First-principles data

formula & symmetry & system & method & remark & result & observed \\
\hline
tetragonal Fr$_4$TlF$_5$ & I4, No. 79 & - & r2SCAN & - & electric field gradient (EFG) V$_{zz}$ at francium nuclei -10.1 ×10²¹ V/m²; η$_Q$(Fr) 0.70; electric field gradient (EFG) V$_{zz}$ at thallium nuclei -17.0 ×10²¹ V/m²; η$_Q$(Tl) 0.00 & - \\
CsTa₅Te₁₀ & Amm2 & - & r2SCAN+rVV10 & - & density ρ 6.63 g/cm³; formation energy with respect to competing phases 42 meV/atom; atomization energy per atom 4.71 eV atom⁻¹; Fermi-level density of states 0.28 per eV per atom & - \\
monoclinic ZrO2 & P21/c & Al on Zr's site next to Ca on Zr's site & HSE06 & the host may rearrange around Al_Zr–Ca_Zr(-1) & μ$_{spin}$(q = -1) 0 μB & - \\
TaFe & R-3m & - & r2SCAN & - & compression modulus 197 GPa & - \\
tetragonal MnAu$_7$In$_2$Sb$_2$ & I4/mmm, No. 139 & antimony-121 Mössbauer spectra & r2SCAN & - & Sb IS vs. InSb -2.39 mm/s; Sb quadrupole interaction eQV_zz 1.45 mm/s; electric field gradient (EFG) V$_{zz}$ at antimony nuclei -3.31 ×10²¹ V/m²; η$_Q$(Sb) 0.12 & - \\
tetragonal Nb$_5$B$_2$As & I4/mcm, No. 140 & - & r2SCAN & - & interband imaginary permittivity ε″ at 3 eV 16; interband imaginary permittivity ε″ at 5 eV 13 & - \\
monoclinic CuHgInTe$_3$ & Cm, No. 8 & evaluated at temperature T = 300 K & r2SCAN+rVV10 & - & 50% thermal conductivity accumulation frequency 18 cm-1; 90% thermal conductivity accumulation frequency 64 cm-1 & - \\
CaIn2F8 & C2/m & - & r2SCAN & - & electron DOS mass m$_{de}$ 0.58 mₑ; conduction-band effective DOS at 300 K 1.1e+19 cm^-3; energy separation to the next conduction band 3.31 eV; hole mass 11 mₑ; hole density-of-states effective mass 21 mₑ; valence-band effective DOS at 300 K 2.5e+21 cm^-3 & - \\
rhombohedral HgZnS$_2$ & R3m, No. 160 & - & HSE06+D3 & - & theoretical smallest valence-to-conduction band separation at the same k-point 1.49 eV; density ρ 6.25 g/cm³; formation energy with respect to competing phases 36 meV/atom & - \\
tetragonal NiIrAs & P4/nmm, No. 129 & - & HSE06 & - & theoretical electronic band gap 0.00 eV & - \\
ScPd on germanium(111) & - & - & r2SCAN & - & interfacial energy 0.11 J m-2 & - \\
triclinic C$_8$H$_{26}$Al$_2$N$_4$ & P$\bar{1}$, No. 2 & - & HSE06+D3 & - & theoretical E$_g$ (direct) 5.136 eV & - \\
rhombohedral PtAuBi$_6$ & R$\bar{3}$, No. 148 & - & r2SCAN+rVV10 & - & electronic density of states at the Fermi level N(E$_F$) 0.44 per eV per atom & - \\
Hf$_{17.2}$Ti$_{11}$La$_{6.2}$O$_{65.6}$ glass & - & - & r2SCAN & a learned potential made the glass & static k value 23.300 & - \\
rhombohedral Ba$_3$Ta$_2$O$_8$ & R$\bar{3}$m, No. 166 & - & HSE06 & - & V/N 17.6 Å3/atom & - \\
orthorhombic Y$_2$Zn$_2$In$_3$ & Cmcm, No. 63 & - & r2SCAN & - & electronic density of states at the Fermi level N(E$_F$) 0.26 per eV per atom & - \\
AgMg2InSe4 & Pmn21 & temperature: 600, bands: hse06, carriers: electrons, doping: 19 & r2SCAN's bands fitted to HSE06's (with spin-orbit coupling) & - & bandgap of the input band structure (HSE06 with SOC) 2.18 eV & - \\
monoclinic Sr$_3$Al$_2$As$_4$ & C2/c, No. 15 & - & HSE06 & - & theoretical electronic band gap 1.81 eV & - \\
hexagonal Pt$_2$Si$_3$(10$\bar{1}$0) deposited on α-CdP$_2$(100) & - & - & r2SCAN+rVV10 & this method failed a lab check: work of separation & ideal work of separation (W$_{sep}$) 1.09 J m-2 & - \\
hexagonal Mo$_2$Se$_3$Te & P$\bar{6}$m2, No. 187 & - & r2SCAN+D3(BJ) & - & lowest optical-branch frequency at the BZ center (negative for an imaginary mode) 17.14 cm-1 & - \\
tetragonal NaLiS & P4/nmm, No. 129 & evaluated at temperature T = 300 K & r2SCAN & - & wavenumber below which modes carry 50% of the heat in a polycrystal with 100 nm grains 118 cm-1; wavenumber below which modes carry 90% of the heat in a polycrystal with 100 nm grains 318 cm-1 & - \\
rhombohedral BaPbI & R$\bar{3}$m, No. 166 & ε_[11$\bar{2}$0] = +3%, uniaxial & rVV10 & - & strain energy 2.279 meV/atom; applied uniaxial stress (σ > 0 for tension) 0.548 GPa & - \\
tetragonal Ta$_2$Se & P4/nmm, No. 129 & - & isotropic Eliashberg theory in PBEsol, with spin-orbit coupling & - & T$_c$ obtained from the isotropic Eliashberg equations with spin–orbit coupling (SOC) 4.0 K & - \\
tetragonal TiWO$_5$ & I4, No. 79 & - & r2SCAN+U & - & density ρ 5.68 g/cm³; formation energy with respect to competing phases 48 meV/atom & - \\
zinc-blende boron arsenide & - & ε_[001] = -2%, uniaxial & PET-OMAD-S+D3(BJ) (machine-learned potential) & - & mean κ$_{lat}$ (T = 300 K) 638.4 W m⁻¹ K⁻¹; phonon thermal conductivity perpendicular to the c-axis at 300 K 656.8 W m⁻¹ K⁻¹; lattice thermal conductivity parallel to c (300 K) 601.6 W m⁻¹ K⁻¹; Tr(κ$_L$)/3 at 300 K with zero isotopic mass variance 681.9 W m⁻¹ K⁻¹ & unstrained BAs (F-43m): thermal conductivity 1320 W/(m K) (295 K); unstrained BAs (zincblende, F-43m): thermal conductivity 1300 W/(m K) (single crystal, 298 K), thermal conductivity 1160 W/(m K) (single crystal, 298 K, natural boron, highest of many spots, time-domain thermoreflectance) \\
Li2CaMgBr4Cl2 & P1 & - & LDA & - & mixing energy relative to Li$_2$CaMgCl$_6$ and Li$_2$CaMgBr$_6$ in the R3 structure 5.633 meV/atom & - \\
triclinic Sr$_4$BrCl$_3$I$_4$ & P1, No. 1 & - & LDA & - & hole effective mass m$_h$* harmonically averaged over directions 0.980 mₑ & - \\
trigonal InGaMo$_2$O$_8$ & P$\bar{3}$m1, No. 164 & - & LDA & doubtful & hole effective mass m$_h$* harmonically averaged over directions 1.975 mₑ & - \\
monoclinic Ag$_2$NiRhO$_4$ & P2/m, No. 10 & - & r2SCAN+U & - & electronic density of states at the Fermi level N(E$_F$) 0.40 per eV per atom & - \\
Sc3B5O12 & Pmna & - & r2SCAN & - & V/N 8.4 Å3/atom & - \\
B$_{19.8}$Si$_{19.8}$O$_{42.2}$N$_{18.1}$ glass & - & - & r2SCAN+rVV10 & a learned potential made the glass; the cells have voids & constant-volume specific heat (harmonic approximation, 500 K) 1.08 kJ/(kg K); constant-volume specific heat (harmonic approximation, 600 K) 1.16 kJ/(kg K) & - \\
monoclinic Cm$_2$SCl$_4$ & C2/c, No. 15 & - & r2SCAN & - & separation of the two highest valence bands in the VBM spin channel 0.00 eV & - \\